First-principles data

Nb2Pd (I4/mcm), -2.4% biaxial strain in the (001) plane by DFT-PBEsol → lowest q = 0 optical phonon frequency ν_opt (minus sign if imaginary) 89.60 1/cm
ZrRuFeSn (F-43m) by DFT-r2SCAN → lowest q = 0 optical phonon frequency ν_opt (minus sign if imaginary) 194.2 1/cm
orthorhombic Co5Si (Cmmm, orthorhombic) by DFT-PBEsol → lowest q = 0 optical phonon frequency ν_opt (minus sign if imaginary) 161.6 1/cm
BaSnF6 (R-3m), +2% uniaxial strain along [11-20], other dimensions held by DFT-PBEsol → lowest q = 0 optical phonon frequency ν_opt (minus sign if imaginary) -27.49 1/cm, orientationally averaged electronic relative permittivity εr,∞ 2.409, static refractive index n(0) averaged over directions 1.552
tetragonal LiInS2 (P-4m2, tetragonal) by DFT-r2SCAN → lowest q = 0 optical phonon frequency ν_opt (minus sign if imaginary) 99.73 1/cm
CaLa2TiO6 (R3) by DFT-PBEsol → lowest q = 0 optical phonon frequency ν_opt (minus sign if imaginary) 88.41 1/cm, orientationally averaged electronic relative permittivity εr,∞ 5.115, static refractive index n(0) averaged over directions 2.262, extraordinary minus ordinary refractive index -0.077
orthorhombic ordered InAs0.8Sb0.2 (Imm2, orthorhombic) by DFT-r2SCAN → lowest q = 0 optical phonon frequency ν_opt (minus sign if imaginary) 40.71 1/cm, κl,avg (300 K) 13.39 W/(m·K), lattice thermal conductivity (κxx + κyy + κzz)/3 at room temperature with one isotope per element 13.42 W/(m·K)
TaNbMn (Imma) by MACE-MPA-0 (machine-learned potential) → lowest q = 0 optical phonon frequency ν_opt (minus sign if imaginary) 74.60 1/cm
orthorhombic V2CuS4 (Imm2, orthorhombic), at p = 5 GPa by DFT-r2SCAN → lowest q = 0 optical phonon frequency ν_opt (minus sign if imaginary) -56.44 1/cm
rhombohedral ordered In0.5Al0.5Sb (R3m, rhombohedral) by DFT-PBEsol → lowest q = 0 optical phonon frequency ν_opt (minus sign if imaginary) 28.54 1/cm
tetragonal In2GaAl2As5 (I-4m2, tetragonal) by DFT-r2SCAN → lowest q = 0 optical phonon frequency ν_opt (minus sign if imaginary) 49.80 1/cm
BaAg2ZnSn (Imm2) by DFT-PBEsol → lowest q = 0 optical phonon frequency ν_opt (minus sign if imaginary) 51.38 1/cm
Ag2HgSnSSe3 (Cm) by DFT-r2SCAN → lowest q = 0 optical phonon frequency ν_opt (minus sign if imaginary) 19.56 1/cm
ScGe2 (Cmcm) by DFT-r2SCAN → lowest q = 0 optical phonon frequency ν_opt (minus sign if imaginary) 86.17 1/cm
Cd2SnSiAs4 (I-42m) by DFT-PBEsol → lowest q = 0 optical phonon frequency ν_opt (minus sign if imaginary) 43.99 1/cm, κl,avg (300 K) 5.039 W/(m·K), lattice thermal conductivity κ⊥ (normal to c) at room temperature 5.590 W/(m·K), c-axis lattice thermal conductivity at room temperature 3.938 W/(m·K), lattice thermal conductivity (κxx + κyy + κzz)/3 at room temperature with one isotope per element 5.123 W/(m·K)
tetragonal Sc3Co2Ga (P4/mmm, tetragonal), -3.6% strain along [001], no Poisson relaxation by PET-OMat-S (machine-learned potential) → lowest q = 0 optical phonon frequency ν_opt (minus sign if imaginary) 99.91 1/cm
orthorhombic BaIn2S2Se2 (Cccm, orthorhombic) by DFT-PBEsol → lowest q = 0 optical phonon frequency ν_opt (minus sign if imaginary) 40.05 1/cm, orientationally averaged electronic relative permittivity εr,∞ 6.104, static refractive index n(0) averaged over directions 2.471
orthorhombic B5N3PAs (Imm2, orthorhombic) by GFN1-xTB (tight binding) → lowest q = 0 optical phonon frequency ν_opt (minus sign if imaginary) 169.2 1/cm
trigonal TlSnGaF6 (P3, trigonal) by PET-MAD-S 1.6 (machine-learned potential) → lowest q = 0 optical phonon frequency ν_opt (minus sign if imaginary) -40.79 1/cm
HgMn3STe3 (Amm2) by DFT-r2SCAN (remark: not the ground state) → lowest q = 0 optical phonon frequency ν_opt (minus sign if imaginary) 17.71 1/cm
RuPd5 (C2/m) by MACE-MPA-0 (machine-learned potential) → lowest q = 0 optical phonon frequency ν_opt (minus sign if imaginary) 91.04 1/cm
orthorhombic ZnAl3 (Cmmm, orthorhombic) by DFT-PBEsol → lowest q = 0 optical phonon frequency ν_opt (minus sign if imaginary) 88.59 1/cm, electron-phonon coupling strength λ 0.457, electron mean free path λ (300 K) 16.08 nm
tetragonal AgBiF4 (I41/amd, tetragonal) by PBEsol+D3 → lowest q = 0 optical phonon frequency ν_opt (minus sign if imaginary) 80.98 1/cm
tetragonal Cs2KRbTe2 (P-4m2, tetragonal) by HSE03+SOC → lowest q = 0 optical phonon frequency ν_opt (minus sign if imaginary) 34.48 1/cm
Cu2MgSiO4 (C2/m) by PBE0 → lowest q = 0 optical phonon frequency ν_opt (minus sign if imaginary) 114.0 1/cm
zircon-type HfSiO4, +1.5% shear, axes [110] and [001] by DFT-PBEsol → lowest q = 0 optical phonon frequency ν_opt (minus sign if imaginary) 134.8 1/cm, κl,avg (300 K) 18.97 W/(m·K), lattice thermal conductivity κ⊥ (normal to c) at room temperature 18.42 W/(m·K), c-axis lattice thermal conductivity at room temperature 20.07 W/(m·K), lattice thermal conductivity (κxx + κyy + κzz)/3 at room temperature with one isotope per element 19.08 W/(m·K) [measured: unstrained HfSiO4 (I41/amd): thermal conductivity 13.3 W/(m K) (polycrystal, 97.6% dense, 303 K, laser flash and hot disk), thermal conductivity 11 W/(m K) (polycrystal, 295 K)]
monoclinic NbW4Mo (C2/m, monoclinic), +3% strain along [010], no Poisson relaxation by MACE-MPA-0 (machine-learned potential) → lowest q = 0 optical phonon frequency ν_opt (minus sign if imaginary) 139.7 1/cm
orthorhombic BaZrS3 (Cmmm, orthorhombic) by PET-OMat-S (machine-learned potential) → lowest q = 0 optical phonon frequency ν_opt (minus sign if imaginary) 37.90 1/cm
Ba2MgP2 (Cmc21) by DFT-r2SCAN → lowest q = 0 optical phonon frequency ν_opt (minus sign if imaginary) 60.39 1/cm, κl,avg (300 K) 2.515 W/(m·K), lattice thermal conductivity (κxx + κyy + κzz)/3 at room temperature with one isotope per element 2.536 W/(m·K)
cubic VRh3 (Pm-3m, cubic), under uniaxial strain of +1.5% in the [111] direction by MACE-MPA-0 (machine-learned potential) → lowest q = 0 optical phonon frequency ν_opt (minus sign if imaginary) 101.1 1/cm
tetragonal ZrVAl2 (I4/mmm, tetragonal) by DFT-PBEsol → lowest q = 0 optical phonon frequency ν_opt (minus sign if imaginary) 97.89 1/cm, ρab (phonon-limited, 300 K) 22.09 micro-ohm cm, phonon-limited electrical resistivity ρc at room temperature 25.23 micro-ohm cm, electron-phonon coupling strength λ 0.408, electron mean free path λ (300 K) 6.295 nm
monoclinic N2SeS2O2 (C2/c, monoclinic), at p = 1.5 GPa by PET-OMat-S+D3(BJ) (machine-learned potential) → lowest q = 0 optical phonon frequency ν_opt (minus sign if imaginary) 69.82 1/cm